Simulation summary

Y2MnPd3Si4 (space group P-4m2) was studied in r2SCAN, where its volume equals 17 Å³/atom. Zr2BN (space group Cmcm) was studied in r2SCAN, where its volume equals 13 Å³/atom. Hf4Ta4TeSe3 (space group I4mm) was studied in r²SCAN+D3(BJ), where its volume equals 21 Å³/atom. Within r2SCAN, Na2Cu4S3 (space group C2/m) is found to have a volume of 16 Å³/atom. When it is measured, the volume is 16.50 Å³/atom (diffraction). Within r2SCAN, Mg2Rh2B (space group Immm) is found to have a volume of 14 Å³/atom. Ba2HfO4 (space group I4/mmm) was studied in LDA, where its volume equals 16 Å³/atom. Cd4S3Te (space group Cm) was studied in r2SCAN, where its volume equals 28 Å³/atom. Within r²SCAN+rVV10, PbGeTeS (space group R3m) is found to have a volume of 27 Å³/atom.